Calculated properties

[SOGGA] Cu2CdSnS2Se2 [C2], (001) in-plane biaxial strain of +1.5%: atomic volume = 22 Å3/atom
[r2SCAN] Ba2NiRuTe6 [P-1]: atomic volume = 32 Å3/atom
[HSE06] M'-YTaO4 [P2/c]: atomic volume = 12 Å3/atom; vs expt.: volume 12.25 Å³/atom (diffraction)
[r²SCAN+rVV10] Tl2POF5 [I4mm]: atomic volume = 16 Å3/atom